Calculated properties

DFT-r2SCAN predicts that BaB4Se7 (Pmn2_1) has an elastic stiffness C44 of 34.4 GPa, an elastic stiffness C55 of 45.1 GPa and an elastic stiffness C66 of 46.2 GPa.
r2SCAN with HSE06 band edges predicts that a substitutional fluorine impurity at the oxygen site (F_O) in Ba5SrO6 (C2/m) (8j site at (0.24, 0.34, 0.74), most favorable growth conditions for the defect) (remark: further charges may be stable) has a defect formation energy at the valence band maximum (q = +1) of -3.09 eV.
When ZrSnS3 (Pnma) is measured, the band gap is 1.16 eV (powder, optical measurement). r2SCAN0 predicts that ZrSnS3 (Pnma) has a calculated E_g of 2.54 eV.
r2SCAN with HSE06's shift predicts that amorphous Hf58Sr42 oxynitride with 35% N (remark: a learned potential made the glass) has a calculated band gap energy by the Tauc method of 3.56 eV and a refractive index (633 nm) of 2.137.
DFT-r2SCAN gives Mn2N (dimanganese nitride) (C2/m) an elastic stiffness C46 of -4.4 GPa.
r2SCAN with HSE06 band edges predicts that Ni on Ta's site in Ca2Ta2O7 (C2/m) (remark: further charges may be stable) has a 0–0 transition energy for electron capture starting from charge state -1 of 3.34 eV, a structural relaxation energy after a defect of charge -1 captures an electron of 0.82 eV, an average phonon energy ⟨ħω⟩ for electron trapping at a defect of charge -1 of 74 meV, a lower bound to the Huang-Rhys S factor for electron capture at a centre in charge state -1 of 11.1, a configuration-coordinate crossing-point barrier for electron capture by the -1 charge state of 1.93 eV and an emission maximum assuming radiative electron capture by a center of charge -1 of 2.52 eV.
PET-OMat-S (machine-learned potential) predicts that Zr2CoIn8 (P4/mmm) has a volume per atom of 22.0 Å^3/atom.
PET-OMAD-S (machine-learned potential) predicts that BaInGeH (P3m1) has a bulk modulus B_0 of 39 GPa.